DFT results

According to r2SCAN+rVV10, KGeTaS5 (space group P1) has a net magnetic moment of 0.0 μB/atom.
At the PBEsol level, KLiSe (space group P4/nmm) (under biaxial strain of +1.5% in the (110) plane) (remark: without LO-TO splitting) shows a highest zone-center phonon frequency of 369 cm-1.
At the HSE06 level, ThSe2 (space group Pnma) shows a theoretical band gap of 1.2 eV.
As measured, CrCl3 (R-3) has a saturation moment per atom of 0.72 μB (in a saturating field, magnetometry). According to r2SCAN+U, CrCl3 (space group C2/m) (remark: the magnetic order is undecided) has a net magnetic moment of 0.8 μB/atom.
According to isotropic Eliashberg theory in PBEsol, Mg2PdSi2 (space group I4_1/amd) has a superconducting temperature by isotropic Eliashberg theory of 2.5 K.
According to the Bethe-Salpeter equation (on r2SCAN's bands), SrMgBe2H8 (space group P-3) has a binding energy of the lowest singlet exciton by the Bethe-Salpeter equation of 0.938 eV, a height of the first bright exciton above the lowest singlet of 0.000 meV, a total oscillator strength of the first bright exciton of 1.44 per nm³, a best-polarised oscillator strength of the first bright exciton of 2.2 per nm³ and a height of the lowest singlet exciton above the lowest triplet of 300.5 meV.
At the r2SCAN+D3(BJ) level, TaWMo2S8 (space group Imm2) (+3.6% biaxial strain in the (010) plane, other dimensions held) shows a theoretical band gap of 0.0 eV.
At the r2SCAN+rVV10 level, HgTe2O5 (space group P2_1/c) shows a static dielectric constant of 14.
At the r2SCAN+rVV10 level, RhTe6Cl3 (space group R-3c) shows a density-of-states mass of the electrons of 2.91 mₑ, an electron mass in the lightest direction of 0.58 mₑ, an electron mass in the heaviest direction of 1.43 mₑ, an electrons' distance to the next band at their edge of 0.12 eV, a density-of-states mass of the holes of 1.09 mₑ and a hole mass in the lightest direction of 0.56 mₑ.
At the PBE0@PBE level, Mg3ZnO4 (space group Pm-3m) (-2% biaxial strain in the (001) plane) shows a theoretical smallest direct gap of 6.037 eV.
As measured, FeF3 (D0_12, R-3c) has a density of 3.52 g/cm³. At the r2SCAN+U level, FeF3 (space group P4_2/mnm) shows a density of 3.66 g/cm³.
According to PBEsol, LiRhO2 (space group R-3m) has a volume of 12 Å³/atom.